Simulation summary

* CuSe<sub>4</sub>Y<sub>5</sub> (#12): DFT (r2SCAN) formation energy per atom -1.69 eV per atom
* Au<sub>3</sub>Cu<sub>2</sub>V (#123): DFT-PBEsol (remark: not the ground state; doubtful) formation energy per atom -0.03 eV per atom
* In<sub>2</sub>S<sub>4</sub>Te (#87): DFT (r2SCAN) formation energy per atom -0.51 eV per atom
* Na<sub>4</sub>Sb<sub>2</sub>Sr (#166): r²SCAN+rVV10 formation energy per atom -0.73 eV per atom
* AuIrLa (#187): PET-OMat-S (machine-learned potential) formation energy per atom -0.51 eV per atom
* NiAu3InBi (P3m1): DFT (LDA) (remark: doubtful: it includes the strain energy of another functional's geometry) formation energy per atom 0.13 eV per atom
* PaErN2Se (I4mm): DFT (r2SCAN) formation energy per atom -2.06 eV per atom
* cubic Laves phase Ir<sub>2</sub>Y: vdW-DF-cx formation energy per atom -0.81 eV per atom [expt.: formation enthalpy -178 kJ/mol (by direct-synthesis calorimetry)]
* Ag<sub>2</sub>F<sub>10</sub>Mg<sub>3</sub>Zn (#8): DFT (r2SCAN) formation energy per atom -2.89 eV per atom
* BaBiF<sub>7</sub>Sn (#29): DFT (r2SCAN) formation energy per atom -3.04 eV per atom
* Ca<sub>2</sub>GaN<sub>3</sub>Sn (#11): DFT (r2SCAN) formation energy per atom -0.71 eV per atom
* As<sub>2</sub>BaBeSr (#36): DFT (r2SCAN) formation energy per atom -1.08 eV per atom
* V4TeSe (Imma): rVV10 formation energy per atom -0.25 eV per atom
* Fe<sub>0.062</sub>Ge<sub>0.938</sub>Se<sub>2</sub> (#122), statistically disordered mixed crystal: r²SCAN+rVV10 formation energy per atom -0.28 eV per atom
* H<sub>2</sub>K<sub>3</sub>O<sub>6</sub>Os (#11): DFT (r2SCAN) formation energy per atom -1.48 eV per atom
* vanadium dioxide (VO<sub>2</sub>) (#29): r²SCAN+U formation energy per atom -2.46 eV per atom [expt.: V2O4 (alpha, P21/c): formation enthalpy -1427.2 kJ/mol (298 K)]